DFT results

| Formula | Space group | Case | experiment | Method | Remark | Result |
|---|---|---|---|---|---|---|
| anhydrite (CaSO4) | Cmcm | holes | - | r2SCAN with spin–orbit coupling | - | maximum PF/τ at room temperature 16 ×10¹⁰ W/(m K² s); maximum PF/τ at 600 K 31 ×10¹⁰ W/(m K² s); maximum PF/τ at 900 K 37 ×10¹⁰ W/(m K² s) |
| Sr2PdPtSn4 | Amm2 | - | - | r²SCAN | - | palladium electric field gradient (V_zz) -2.40 ×10²¹ V/m²; magnitude of e²qQ/h at the Pd site 38.4 MHz; highest pure quadrupole resonance frequency of palladium 11.2 MHz |
| LaIrSi | P21/c | - | - | r²SCAN | - | N_5d(E_F) of La in states/(eV·La atom) 0.41; N_4f(E_F) of La in states/(eV·La atom) 0.060; N_5d(E_F) of Ir in states/(eV·Ir atom) 0.22; N_3p(E_F) of Si in states/(eV·Si atom) 0.21 |
| Sc4Cu2AuGa | R-3m | - | - | r²SCAN | - | G 43.5 GPa; E-modulus 114 GPa; Poisson's ratio 0.31; density ρ 6.60 g cm⁻³; inverse volume compressibility 99.0 GPa; universal anisotropy 1.1 |
| Nb3S4 | P63/m | - | - | r²SCAN | - | G 52 GPa; E-modulus 133 GPa |
| Sr3AlTi2O9 | P-3m1 | - | - | r²SCAN | - | interband imaginary permittivity ε″ at 0.5 eV 4.0; interband imaginary permittivity ε″ at 0.75 eV 0.90; interband imaginary permittivity ε″ at 1 eV 0.27; interband imaginary permittivity ε″ at 1.25 eV 0.08; interband imaginary permittivity ε″ at 1.5 eV 0.02; interband imaginary permittivity ε″ at 2 eV 0.02 |
| 4H-GaSe | - | uniaxially strained by -2% along [1-100] | GaSe (P63mc): band gap 3.5 eV (film, 1 layer, 77 K, scanning tunnelling spectroscopy) | r2SCAN0 | - | computed direct band gap 2.943 eV |
| ZrMnRh4Zn2 | P4/mmm | - | - | r²SCAN | - | plasma energy ħω_p 3.09 eV; √⟨v_F²⟩ 3.34 ×10⁵ m/s; ρ_0λ product 18.4 ×10⁻¹⁶ Ω m²; minimum plasma frequency 3.00 eV; maximum Drude plasma frequency 3.13 eV; ρλ along the most favorable axis 17.5 ×10⁻¹⁶ Ω m² |
| Co4RhIr | Immm | - | - | r²SCAN | - | per-atom electron population of the occupied Co(3d) states 7.7; normalized first moment of the occupied Co 3d projected density of states about E_F -2.90 eV; per-atom electron population of the occupied Rh(4d) states 8.4; normalized first moment of the occupied Rh 4d projected density of states about E_F -3.00 eV; per-atom electron population of the occupied Ir(5d) states 8.1; normalized first moment of the occupied Ir 5d projected density of states about E_F -3.24 eV |
| Cd4Se2STe | I-42m | - | - | PET-OMat-S (machine-learned potential) | - | single-crystal elastic constant C44 21.73 GPa; ν_H 0.348; isotropic aggregate V_P 3.495 km/s; isotropic aggregate V_S 1.687 km/s; Debye temperature derived from elastic moduli 180.9 K |
| Ga3AlO6 | R-3 | Si on Ga's site, site 6c at 0 0 0.07, in the growth that favours it most | - | r2SCAN with HSE06 band edges | - | ΔE_f(q = +1) with the Fermi energy at the VBM -2.86 eV; ΔE_f(q = 0) with the Fermi energy at the VBM 2.40 eV |
| Bi/InP(001) metal-semiconductor junction | - | - | - | r2SCAN with HSE06 band edges | this method failed a lab check: a barrier's change between two contacts on one III–V crystal; this method failed a lab check: a barrier's change between two nitrides or other such compounds on Si or Ge | Φ_Bn 0.44 eV; Φ_Bp 0.90 eV |
| CaEu2SbO6 | P21/c | - | - | r²SCAN | - | ⟨V_Bader⟩(Ca) 11.0 Å3; ⟨V_Bader⟩(Eu) 16.6 Å3; ⟨V_Bader⟩(Sb) 8.8 Å3; ⟨V_Bader⟩(O) 14.0 Å3 |
| CsCdP | P4/nmm | - | - | PET-MAD-S 1.6 (machine-learned potential) | - | lowest optical-branch frequency at the BZ center (negative for an imaginary mode) 60.29 cm^-1 |
| D019 Fe3Ga | P63/mmc | -1% biaxial strain in the (0001) plane | - | r²SCAN | - | total magnetic moment per atom 1.78 Bohr magnetons per atom |
| NbWS2Te2 | P-6m2 | same cell size and shape as TiWS2Te2 | - | PBEsol | - | density of states N(E) averaged over approximately E_F ± 0.2 eV 0.793 states/eV per atom |
| SrPtAl9 | P63/mmc | - | - | r²SCAN | - | plasma energy ħω_p 4.03 eV; √⟨v_F²⟩ 6.88 ×10⁵ m/s; ρ_0λ product 21.7 ×10⁻¹⁶ Ω m²; minimum plasma frequency 3.65 eV; maximum Drude plasma frequency 4.20 eV; ρλ along the most favorable axis 19.9 ×10⁻¹⁶ Ω m² |
| YPt7Ge2 | I4/mmm | - | - | r²SCAN | - | plasma energy ħω_p 4.26 eV; √⟨v_F²⟩ 6.59 ×10⁵ m/s; ρ_0λ product 19.4 ×10⁻¹⁶ Ω m²; minimum plasma frequency 3.75 eV; maximum Drude plasma frequency 4.49 eV; ρλ along the most favorable axis 17.5 ×10⁻¹⁶ Ω m² |
| hexagonal perovskite Ba8CoNb6O24 | - | - | - | r2SCAN+U | - | ⟨V_Bader⟩(Ba) 21.6 Å3; ⟨V_Bader⟩(Co) 9.2 Å3; ⟨V_Bader⟩(Nb) 9.1 Å3; ⟨V_Bader⟩(O) 13.1 Å3 |
| Ba2Br3Cl | P-4m2 | - | - | r2SCAN+rVV10 | - | energy spacing of the two uppermost valence bands 0.00 eV |
| AuCuBi2O2Se2 | P-4m2 | - | - | LAK | - | formation enthalpy -0.63 eV atom⁻¹ |
| Ba3P2F4 | C2221 | - | - | r²SCAN | - | bulk modulus K 48 GPa |
| ErAgSn | P63mc | - | - | HSE06 | - | undoped Seebeck coefficient α at room temperature (scattering rate ∝ DOS) 6 μV K⁻¹; undoped Seebeck coefficient α at 600 K (scattering rate ∝ DOS) 14 μV K⁻¹; undoped Seebeck coefficient α at 900 K (scattering rate ∝ DOS) 18 μV K⁻¹ |
| Ba2W3S8 | P321 | - | - | a learned potential, on slabs that it relaxed and DFT didn't | - | ⟨γ⟩_Wulff (MLIP-relaxed slabs, not DFT-relaxed) 0.36 J m⁻²; relative area of the predominant {hkl} family on the equilibrium crystal shape (ECS), from MLIP-optimized slabs without DFT reoptimization 75 %; Wulff shape flatness (MLIP-relaxed slabs, no DFT relaxation) 5.95; elongation of the Wulff polyhedron based on surface slabs relaxed by a machine-learned force field instead of DFT 1; Wulff shape sphericity (MLIP-relaxed slabs, no DFT relaxation) 0.58 |
| BeP2 | C2/c | holes | - | r2SCAN with spin–orbit coupling | The undoped crystal's own electrons and holes change the coefficient by 10 μV/K or more up to 10¹⁸ per cm³ at 900 K, and the second set's often at heavier doping and lower temperature too. Those values hang on the gap, and on giving electrons and holes the same relaxation time. r2SCAN usually makes a gap too narrow. HSE06 gives these bands a gap of 1.53 eV | Seebeck coefficient at 900 K and a carrier concentration of 1e+18 cm⁻³ 592 μV K⁻¹; Seebeck coefficient at 900 K and a carrier concentration of 1e+19 cm⁻³ 459 μV K⁻¹; Seebeck coefficient at 900 K and a carrier concentration of 1e+20 cm⁻³ 269 μV K⁻¹; Seebeck coefficient at 900 K and a carrier concentration of 1e+21 cm⁻³ 112 μV K⁻¹ |
| CuTaO3 | Pnma | - | - | HSE06 | - | ε_inf 6.03; index of refraction (n) 2.46; birefringence 0.038; sub-bandgap reflectance 0.177; α_e 8.38 Å³ per formula unit |
| CaMg14FeO16 | Pmmm | - | - | r2SCAN+U | - | C11 291 GPa; C12 94.4 GPa; C13 88.6 GPa; C22 307 GPa; C23 96.8 GPa; C33 296 GPa |
| C12H10Cl2HgN2O4 | P-1 | -1.5% equibiaxial strain in (001) | - | PET-OMat-S+D3(BJ) (machine-learned potential) | - | energy relative to the unstrained structure 0.357 meV atom⁻¹; mean in-plane stress (negative in compression) -0.330 GPa |
| CuCl5 | P2/m | - | - | HSE06 | - | largest sphere-integrated Cu moment magnitude 0.57 μ_B |
| Lu6IrO12 | R-3 | at 600 K | - | r²SCAN | - | third- to second-order force ratio F_3/F_2 in percent at classical thermal displacements 20; percentage share of four-phonon interactions in the scattering of heat-conducting phonons 21; percentage contribution of tunneling to thermal conductivity 27 |
| C24H26N4O14Zn | P-1 | - | - | r2SCAN+rVV10 | - | energy above hull (E_hull) 317 meV atom⁻¹; E_coh per atom 4.80 eV atom⁻¹; density ρ 1.74 g cm⁻³ |
| AlInNb2O8 | P2 | - | - | r²SCAN | doubtful | effective mass of electrons 1.72 m_0 |